DFT results

We ran PBEsol+DMFT at 600 K with a fixed double counting, paramagnetic on LiFeP [P4/nmm] (double counting: fixed, kelvin: 600) and found that its paramagnet's gap by DMFT is 0.0 eV, its mass enhancement by DMFT is 1.7, its electronic heat capacity coefficient γ by DMFT, per formula unit is 7.2 mJ/(mol K²), its paramagnet's largest lasting local moment along one axis by DMFT is 0.5 μB and its largest instantaneous local moment along one axis by DMFT is 1.84 μB. In the lab, LiFeP (P4/nmm) shows a Sommerfeld coefficient of 16.08 mJ/(mol K²) (at low temperatures, from the heat capacity above Tc, on a polycrystal). We ran PBEsol+DMFT at 600 K with U = 6.8 eV, J = 0.88 eV and a fixed double counting, paramagnetic on gamma′-Ni3Ga (u: 6.8, j: 0.88, double counting: fixed, kelvin: 600) and found that its paramagnet's gap by DMFT is 0.0 eV, its mass enhancement by DMFT is 1.5, its electronic heat capacity coefficient γ by DMFT, per formula unit is 20.2 mJ/(mol K²), its paramagnet's largest lasting local moment along one axis by DMFT is 0.2 μB and its largest instantaneous local moment along one axis by DMFT is 1.01 μB. Experimentally, Ni3Ga (Cu3Au type, Pm-3m) has a band gap of 0 eV (a metal, no gap) and a Sommerfeld coefficient of 24 mJ/(mol K²). When LiV2O4 [Fd-3m] (j: 0.3, double counting: following, kelvin: 600) is calculated with PBEsol+DMFT at 600 K with J = 0.3 eV, paramagnetic, the paramagnet's gap by DMFT is 0.0 eV, the mass enhancement by DMFT is 3.2, the electronic heat capacity coefficient γ by DMFT, per formula unit is 115.5 mJ/(mol K²), the paramagnet's largest lasting local moment along one axis by DMFT is 1.0 μB and the largest instantaneous local moment along one axis by DMFT is 1.64 μB. In experiments on LiV2O4 (spinel, Fd-3m), the Sommerfeld coefficient is 420 mJ/(mol K²). We ran PBEsol+DMFT at 600 K with J = 0.3 eV, paramagnetic on LaNiO3 [Pnma] (j: 0.3, double counting: following, kelvin: 600) and found that its paramagnet's gap by DMFT is 0.0 eV, its mass enhancement by DMFT is 1.8, its electronic heat capacity coefficient γ by DMFT, per formula unit is 7.3 mJ/(mol K²), its paramagnet's largest lasting local moment along one axis by DMFT is 0.3 μB and its largest instantaneous local moment along one axis by DMFT is 1.20 μB. As measured, LaNiO3 (R-3c) has a band gap of 0 eV (a metal, no gap) and a Sommerfeld coefficient of 11.7 mJ/(mol K²) (on a single crystal).